DFT results

Compound & Symmetry & Theory & Compression modulus [GPa] & experimental value \\
\hline
La₃BiTe₂ & Immm & r2SCAN+rVV10 & 58 & - \\
Hf2WAl3 & R-3m & DFT-r2SCAN & 154 & - \\
La2CuAg & P4/mmm & DFT-r2SCAN & 53 & - \\
Co(IO₃)₂ & P2₁ & DFT-r2SCAN & 38 & bulk modulus 29.8 GPa (powder, high-pressure X-ray diffraction) \\
PdIn2Ga3 & P63/mmc & DFT-r2SCAN & 71 & - \\
BiCu₃S₄ & Pmn2₁ & DFT-r2SCAN & 74 & - \\
MgScCrS₄ & Imma & DFT-r2SCAN & 80 & - \\
C₁₈H₂₀N₄O₈ & P1̄ & r2SCAN+rVV10 & 14 & - \\